In experiments on Cs2UBr6 (Fm-3m), a = 11.07 Å (X-ray powder diffraction).
Q: What does DFT-PBEsol give for Cs2UBr6 [Fm-3m]?
A: The unit cell dimension a is 11.00 angstrom, the crystallographic density D_x is 4.907 g/cc, the avg. NN distance r_NN is 3.002 angstrom and the shortest interatomic contact is 2.749 angstrom.